## fergusonite lanthanum niobate (No. 15)
r²SCAN results
bulk modulus: 103 GPa
experiment: bulk modulus = 111 GPa (high-pressure study to 3.3 GPa)

## orthorhombic Ga3Zn2Zr (No. 65)
r²SCAN results
elastic constant (C44): 65.2 GPa
elastic constant (C55): 60.4 GPa
elastic constant (C66): 56.6 GPa